Crystal, Symmetry, Case, Method, Remark, Result, experiment
TaIrCoAl, "R3m, No. 160", "Cd substituting for Al (Cd_{Al}), sublattice concentration 1/8", hybrid DFT (HSE06), "doubtful: the moment doesn't fit the electron count, so bands are partly filled on this k-mesh", calculated widest gap near the Fermi level 0.777 eV; calculated gap between filled and empty levels 0.000 eV; net spin moment of the cell 0.750 μB; largest spin moment on one atom 1.861 μB, -
wurtzite AlN, -, -, r2SCANh, -, calculated widest gap near the Fermi level 5.670 eV; calculated gap between filled and empty levels 5.670 eV, "band gap 6.2 eV (2H, direct)"
ZrTi₂Sn₂Se₁₀, -, 2D form, hybrid DFT (HSE06), -, calculated widest gap near the Fermi level 0.993 eV; calculated gap between filled and empty levels 0.993 eV, -
Cd₄Hg₃S₆Se, "Cm, No. 8", "Ga substituting for Cd (Ga_{Cd}) (site 4 of 4), Ga doping level: 12.5%", hybrid DFT (HSE06), -, calculated widest gap near the Fermi level 0.851 eV; calculated gap between filled and empty levels 0.000 eV, -
Sr3GeO, Pnma, "Sb substituting for Ge, 25% Sb", DFT (r2SCAN), -, calculated widest gap near the Fermi level 0.395 eV; calculated gap between filled and empty levels 0.000 eV, -
In3AlP2As2, C2, "neutral Al-on-As antisite, 32-atom cell", DFT (r2SCAN), "doubtful: the moment doesn't fit the electron count, so bands are partly filled on this k-mesh", calculated widest gap near the Fermi level 0.479 eV; calculated gap between filled and empty levels 0.000 eV, -
Cd₂InAl₃O₈, "Cm, No. 8", -, hybrid DFT (HSE06), -, calculated widest gap near the Fermi level 2.814 eV; calculated gap between filled and empty levels 2.814 eV, -
metacinnabar (HgS), -, "Na substituting for Hg (Na_{Hg}), sublattice concentration 1/16", hybrid DFT (HSE06), -, calculated widest gap near the Fermi level 0.627 eV; calculated gap between filled and empty levels 0.000 eV, "HgS (F-43m): optical gap 0.54 eV (film, absorption edge from transmission and reflection)"
ScHfTaO6, P42nm, -, DFT (PBEsol), -, calculated widest gap near the Fermi level 3.466 eV; calculated gap between filled and empty levels 3.466 eV, -
high-pressure clinoenstatite (MgSiO₃), "C2/c, No. 15", "Ag substituting for Si (Ag_{Si}), sublattice concentration 1/8", r2SCAN+rVV10, -, calculated widest gap near the Fermi level 3.997 eV; calculated gap between filled and empty levels 1.096 eV, "undoped MgSiO3 (enstatite, Pbca): band gap 8.8 eV (300 K, normal-incidence specular reflectance)"
Rb2NaAsF6, Fm-3m, "neutral As vacancy, 40-atom cell", hybrid DFT (HSE06), -, calculated widest gap near the Fermi level 2.805 eV; calculated gap between filled and empty levels 1.811 eV; net spin moment of the cell 1 μB; largest spin moment on one atom 0.289 μB, -
Bi₂WO₆, "P4₂/mnm, No. 136", "neutral vacancy on the Bi sublattice (V_{Bi}), supercell size: 36 atoms", r2SCAN+D3(BJ), -, calculated widest gap near the Fermi level 0.768 eV; calculated gap between filled and empty levels 0.000 eV, -
ScZnCrO4, Imma, "neutral Zn-on-Cr antisite, 28-atom cell", hybrid DFT (HSE06), doubtful, calculated widest gap near the Fermi level 1.357 eV, -
defect antifluorite Li₆CoO₄, -, "S substituting for O (S_{O}), sublattice concentration 1/16", hybrid DFT (HSE06), -, calculated widest gap near the Fermi level 3.856 eV; calculated gap between filled and empty levels 3.856 eV; net spin moment of the cell 12 μB; largest spin moment on one atom 2.576 μB, -
CdCrF₆, "R3̄, No. 148", "neutral interstitial H (Hᵢ), supercell size: 32 atoms", hybrid DFT (HSE06), doubtful, calculated widest gap near the Fermi level 1.607 eV, -
Ga₅Al₂Sb₇, "I4̄m2, No. 119", "Te substituting for Sb (Te_{Sb}) (site 4 of 4), sublattice concentration 1/14", hybrid DFT (HSE06), -, calculated widest gap near the Fermi level 0.865 eV; calculated gap between filled and empty levels 0.000 eV, -